Computed values

r2SCAN run on Y₁₅Zr₂N₁₉ in P4/mmm finished: magnetic moment per atom = 0.0 μB per atom
PBE0 run on LiCrGe2O6 in P21/c finished: magnetic moment per atom = 0.3 μB per atom
PBEsol+SOC run on Ti₄CoHg in P4/mmm (remark: doubtful: the run may have ended in a false, metastable or unconverged electronic or spin state) finished: magnetic moment per atom = 0.0 μB per atom
r2SCAN run on FeNi5Ge2 in I41/amd finished: magnetic moment per atom = 0.4 μB per atom
r2SCAN run on ThPuO4 in R-3m finished: magnetic moment per atom = 0.7 μB per atom
optB88-vdW run on V₂CoNiSi₂ in P4̄m2, +1% biaxial strain in the (001) plane (remark: doubtful) finished: magnetic moment per atom = 0.1 μB per atom
r2SCAN+D4 run on tetragonal cesium superoxide in I4/mmm (remark: in its own antiferromagnetic order) finished: magnetic moment per atom = 0.0 μB per atom
r2SCAN+rVV10 run on Ag₂Ge₂RuS₅ in P2₁/c finished: magnetic moment per atom = 0.0 μB per atom
r2SCAN+U run on BaYFe₄O₇ in C2 finished: magnetic moment per atom = 0.0 μB per atom
vdW-DF2 run on chromium(III) bromide in R3̄ finished: magnetic moment per atom = 0.8 μB per atom [experiment: saturation moment per atom = 0.75 μB (layered rhombohedral, magnetization)]
r2SCAN run on rock-salt lutetium mononitride finished: magnetic moment per atom = 0.0 μB per atom
r2SCAN run on YTiNbO₆ in P2₁/c finished: magnetic moment per atom = 0.0 μB per atom